## 2H-WSSe (P63mc), sheet, 2 layers
PBE+D3(BJ) results
cleavage energy: 0.64 J/m²

## CoMn(SeO3)2 (No. 14), transition: Néel
r2SCAN+U fit to orders, Monte Carlo results
Néel temperature by the fit to orders: 36 K

## InSbGaAl2As5 (Cm)
PBE+D3 results
remark: doubtful: the cell and its end members may not have kept one structure
energy of mixing from In2GaAl2As5 and Sb2GaAl2As5 in the Cm structure: 23.89 meV/atom

## protactinium bromide (PaBr4) (No. 141)
DFT-r2SCAN results
density: 5.69 g/cm³
energy above competing phases: 10 meV/atom
cohesive energy: 4.05 eV/atom
measured: density 5.9 g/cm³ (298 K)

## lithium zinc vanadium oxide (Li2ZnV3O8) (No. 146), element: Li
r2SCAN+U results
mean binding energy of the Li: 3.41 eV per atom
mean voltage for removing all the Li: 3.41 V
swelling with the Li, against the emptied crystal: 6.8 %
energy above rivals with all the Li removed: 86 meV per atom
energy above rivals once emptied of Li: 86 meV per atom

## barium yttrium vanadium oxide (Ba2YVO6) (No. 225)
DFT-r2SCAN results
net moment: 0.00 μB per atom

## Si2Ge4As3P3, 2D slab
DFT-PBE results
energy of formation: -0.06 eV per atom

## Ta3Co5B2 (P4/mbm)
DFT-r2SCAN results
largest atomic moment: 1.20 μB
size of the spin polarisation at Fermi level: 95 %

## Be3ZnSTe2Se (No. 8)
r2SCAN+rVV10 results
mean electron mass: 0.32 electron masses

## yttrium rhodium telluride (Y3RhTe4) (No. 122)
r2SCAN+rVV10 results
shear modulus: 34.9 GPa
Young's modulus: 90.5 GPa

## NaAsS2 (C2/c)
DFT-r2SCAN results
electronic permittivity: 6.48
lowest optical vibration at Γ: 39 cm⁻¹
highest vibration at Γ, with the longitudinal shift: 385 cm⁻¹
mean frequency of the polar vibrations: 41 cm⁻¹

## rock salt LiH
DFT-PBE results
Poisson's ratio (Hill average): 0.076
longitudinal speed of sound in a polycrystal: 10.67 km/s
transverse speed of sound in a polycrystal: 7.227 km/s
elastic Debye temperature: 1174 K
measured: Poisson's ratio 0.106 (isotropic average of measured elastic constants), longitudinal speed of sound 10.15 km/s (polycrystal, 298 K, 7Li isotope, Voigt average of single-crystal constants, ultrasound), transverse speed of sound 7.18 km/s (polycrystal, 298 K, 6Li isotope, ultrasound), Debye temperature 953 K (0 to 300 K, calorimetric, 7Li isotope, average over 0-300 K)

## ruthenium gallium antimonide (RuGaSb) (No. 216)
DFT-PBEsol results
volume: 18.9 Å³ per atom

## Tb6MgO6Cl8 (No. 164), temperature: 300
r2SCAN+rVV10 results
lattice thermal conductivity in its best direction at 300 K by the Boltzmann equation in r2SCAN: 15.64 W/(m K)
mean lattice thermal conductivity with one isotope of each element at 300 K by the Boltzmann equation in r2SCAN: 10.74 W/(m K)
share of the heat-carrying phonons' scattering that is by four-phonon collisions at 300 K by the Boltzmann equation in r2SCAN: 5 %
free path beyond which half of the heat is carried at 300 K by the Boltzmann equation in r2SCAN: 42.0 nm

## Li3As (P63/mmc), +1% uniaxial strain along [0001]
DFT-PBEsol results
lowest optical phonon at the zone centre (negative if imaginary): 80.94 cm⁻¹
mean lattice thermal conductivity at 300 K: 3.039 W/(m K)
lattice thermal conductivity across the c axis at 300 K: 3.102 W/(m K)
lattice thermal conductivity along the c axis at 300 K: 2.913 W/(m K)
mean lattice thermal conductivity at 300 K with a single isotope of each element: 3.051 W/(m K)

## BiSeBr (Pnma)
DFT-PBEsol results
remark: doubtful
hole mass (harmonic mean over directions): 1.176 m_e